Simulation summary

r²SCAN, quasi-harmonic to first order, at constant pressure predicts that aluminum orthotantalate (AlTaO4) (C2/m) has a heat capacity at constant pressure at 300 K by r2SCAN of 105.6 J/(mol K). Experiment gives it a heat capacity of 97.08 J/(mol K) (polycrystal, 273 K, DSC).
r²SCAN, quasi-harmonic to first order, at constant pressure, with the electrons' part, if any gives YRu2B2 (Fddd) a heat capacity at constant pressure at 300 K by r2SCAN of 102.0 J/(mol K).